When Cu₁₁As₃ in #38 is calculated with DFT (r2SCAN), the optical dielectric constant (real part, 633 nm) is -4.2 and the absorptive part ε_2 of the complex permittivity for 633 nm light is 24.
We ran DFT (r2SCAN) on Y2Sc2Ge2O in I4/mmm (remark: metallic, and in good metals electrons carry most of the heat) and found that its B/G is 1.51, its longitudinal speed of sound is 5.98 km s⁻¹, its shear sound velocity is 3.54 km s⁻¹, its v_m is 3.92 km s⁻¹, its θ_Debye is 432 K and its minimal lattice thermal conductivity (k_min) is 0.99 W/(m·K).
When In vacancy in In2Ti2O7 in C2/m is calculated with r²SCAN with HSE06 band edges, the charge-state transition level (2-/3-) referenced to the VBM is 1.86 eV and the charge-state transition level (2-/3-) under the CBM is 3.00 eV.
When Na₂ErYSe₄ in #10 is calculated with hybrid DFT (HSE06) (remark: 4f levels left out), the calculated minimum direct band gap is 2.66 eV.
We ran r²SCAN+SOC on holes in InGa2As3 in Cc (remark: The undoped crystal's own electrons and holes change the coefficient by 10 μV/K or more up to 10¹⁸ per cm³ at 900 K, and the second set's often at heavier doping and lower temperature too. Those values hang on the gap, and on giving electrons and holes the same relaxation time. r2SCAN usually makes a gap too narrow. HSE06 gives these bands a gap of 0.91 eV) and found that its maximum power factor per unit relaxation time (PF/τ) for Seebeck magnitudes ≥ 100 μV/K at 300 K is 6.0 ×10¹⁰ W/(m K² s) and its maximum power factor per unit relaxation time (PF/τ) for Seebeck magnitudes ≥ 100 μV/K at 600 K is 26 ×10¹⁰ W/(m K² s).
We ran r²SCAN+rVV10 on Ba6P2Br3Cl in C2/m and found that its bandwidth of hyperbolic dispersion is 0.00 eV and its mean imaginary part of the interband dielectric function from 800 to 2500 nm is 1.3.
We ran hybrid DFT (HSE06) on Sc₃GaO₆ in #148 and found that its κ_lat (a axis, 300 K, HSE06 BTE) is 12.65 W/(m·K), its κ_L along b at 300 K (BTE, HSE06) is 12.65 W/(m·K), its κ_L,c (300 K, BTE, HSE06) is 11.68 W/(m·K), its HSE06 BTE mean free path Λ_50 at 50% thermal conductivity accumulation at 300 K is 61.0 nm, its orientation-averaged phonon thermal conductivity at 300 K excluding phonon-isotope scattering (BTE with the HSE06 hybrid functional) is 12.36 W/(m·K) and its relative contribution of four-phonon processes to the scattering of heat-carrying modes at 300 K, from the Boltzmann transport equation with HSE06 is 2.6 %.
We ran hybrid DFT (HSE06) on GdAg₃Cl₆ in #5 and found that its calculated band gap is 3.80 eV.
When Sn on Ga's site in OsGa3 in P42/mnm (site 8j at 0.35 0.35 0.27, in the growth that favours it most) is calculated with r²SCAN with HSE06 band edges (remark: further charges may be stable), the defect formation energy ΔH_D,q (q = +1, E_F = E_V) is -0.28 eV, the defect formation energy ΔH_D,q (q = 0, E_F = E_V) is 0.77 eV and the defect formation energy ΔH_D,q (q = -1, E_F = E_V) is 1.62 eV.
When Ti₄GePN₂ in #187 is calculated with DFT (r2SCAN), the elastic stiffness C11 is 298 GPa, the elastic stiffness C12 is 121 GPa, the elastic stiffness C13 is 131 GPa, the elastic stiffness C33 is 359 GPa and the elastic stiffness C44 is 154 GPa.
When P replacing Si neighboring a missing Si atom in hafnium silicate in #141 is calculated with hybrid DFT (HSE06) (remark: P_Si–v_Si(+1) can rearrange into a lower defect; P_Si–v_Si can rearrange into a lower defect; v_Si(0) can rearrange into a lower defect; v_Si can rearrange into a lower defect), the pairing energy (P_{Si} (q = +1) + v_{Si} (q = 0) -> (P_{Si}-v_{Si}) (q = +1), > 0 is attractive) is 0.11 eV.
When Sr₂WN₃ in #2 is calculated with DFT (r2SCAN), the shear modulus is 39.6 GPa, the Young's modulus is 103 GPa, the Poisson's ratio is 0.30, the mass density is 6.42 g/cc, the bulk modulus −V(∂P/∂V) is 86.3 GPa and the universal anisotropy is 0.56.
When Fe₃Al₂ (010) in #43 (9.2 Å film) is calculated with PBEsol+DMFT, the largest long-lived d-shell local moment in the paramagnetic state is 2.182 μ_B and the maximum short-time (τ = 0) d-shell moment is 2.512 μ_B.
We ran hybrid DFT (HSE06) on BaMgAsBr in #129 and found that its minimum optical phonon frequency ω_min at the Γ point (imaginary modes negative) is 41.65 cm^-1.
When LaNi2P2 in I4/mmm is calculated with DFT (r2SCAN), the temperature coefficient of resistivity at 300 K is 0.36 % per K, the volume resistivity at 77 K is 6.9 μΩ-cm, the lowest 8 nm nanowire resistivity among the three axes at 300 K is 42 μΩ-cm, the current-weighted MFP at 300 K is 3.2 nm, the Drude momentum relaxation time at 300 K is 5.9 fs and the electron thermal conductivity k_e at 300 K (WF law) is 18 W/(m·K).
We ran r²SCAN+rVV10 on RbNaTl₂Br₈ in #82 and found that its 4p orbital population per Rb atom (occupied states) is 6.0, its mean energy of the filled rubidium 4p states measured from the valence band edge is -8.78 eV, its 6s orbital population per Tl atom (occupied states) is 1.1, its mean energy of the filled thallium 6s states measured from the valence band edge is -5.69 eV, its 6p orbital population per Tl atom (occupied states) is 1.4 and its 4p orbital population per Br atom (occupied states) is 5.4.
We ran DFT (r2SCAN) on the (101) surface of L10 MnGa in P4/mmm (ending in MnGa over MnGa) and found that its work function Φ is 4.54 eV.
When gadolinium vanadate in #88 is calculated with r²SCAN and HSE06, the ε_s is 15.8.
We ran r²SCAN+rVV10 on Pb₅PoS₄ in #71 and found that its Pb–S nearest-neighbor distance is 2.92 angstrom and its Pb–Po nearest-neighbor distance is 3.07 angstrom.
We ran DFT (r2SCAN) on Pt₆Cu₅B in #71 and found that its imaginary part of the interband dielectric function at 3 eV is 13 and its imaginary part of the interband dielectric function at 5 eV is 6.0.
When NbWMo₂ (110) in #216 (9.0 Å film) is calculated with DFT-LDA (remark: doubtful: it includes the strain energy of another functional's geometry), the surface energy γ is 3.19 J/m².
We ran r²SCAN+rVV10 on RbNaIn₂Br₈ in #119 and found that its energy above the ground-state hull is 84 meV per atom, its energy of cohesion is 2.83 eV per atom and its mass density is 3.48 g/cc.
When tin sesquiselenide in #167 is calculated with r²SCAN+rVV10, the average net Bader charge per Sn atom is 1.14 e and the average net Bader charge per Se atom is -0.76 e.
We ran DFT (r2SCAN) on Co₅RhPt₂ in #107 and found that its atomic volume is 12.6 A^3/atom.
We ran hybrid DFT (HSE06) on a random alloy of LiNb0.25Ta0.75O3 in R3c and found that its calculated E_g (with SOC) is 5.13 eV, its calculated minimum direct band gap is 5.19 eV, its calculated band gap bowing parameter is 0.93 eV and its band gap bowing with SOC is 0.70 eV. When undoped LiNb0.25Ta0.75O3 (alloy, R3c) is measured, the band gap is 4.18 eV (diffuse reflectance).
When Sr₄CoNbO₈ in #65 is calculated with r²SCAN+U, the energy above the ground-state hull is 0.0 meV per atom and the mass density is 5.57 g/cc.
When MgIr₂Zn₃Ge₂ in #156 is calculated with DFT (r2SCAN), the average net Bader charge per Mg atom is 1.62 e, the average net Bader charge per Ir atom is -1.58 e, the average net Bader charge per Zn atom is 0.36 e and the average net Bader charge per Ge atom is 0.24 e.
When Cs2WBr2Cl4 in I4/mmm is calculated with r²SCAN+U+rVV10, the Cl quadrupolar coupling constant C_Q (absolute value) is 22.7 MHz and the highest Cl NQR frequency is 11.8 MHz.
We ran vdW-DF-cx on tetragonal lithium lutetium fluoride and found that its B_0 is 86 GPa. In experiments on LiLuF4 (I41/a), the bulk modulus is 85 GPa (tetragonal I4_1/a, Birch-Murnaghan fit to experimental P-V data).
We ran DFT (r2SCAN) on CoNi₉Ge₂ in #123 and found that its ω_p is 2.73 eV, its RMS Fermi velocity is 2.29 ×10⁵ m/s, its bulk resistivity × electron mean free path is 19.7 ×10⁻¹⁶ Ω m², its minimum plasma frequency is 2.25 eV, its largest principal plasma frequency is 2.95 eV and its resistivity scaling figure of merit ρλ for the best axis is 17.2 ×10⁻¹⁶ Ω m².
We ran r²SCAN+rVV10 on RbCuPuS3 in Cmcm and found that its local magnetic moment on Cu is -0.11 μ_B and its local magnetic moment on Pu is 4.10 μ_B.
We ran hybrid DFT (HSE06) on Fr₂Pb₂O₃ in #199 and found that its calculated minimum direct band gap is 2.50 eV, its calculated E_g (with SOC) is 1.88 eV and its calculated smallest direct gap including spin–orbit coupling (SOC) is 1.88 eV.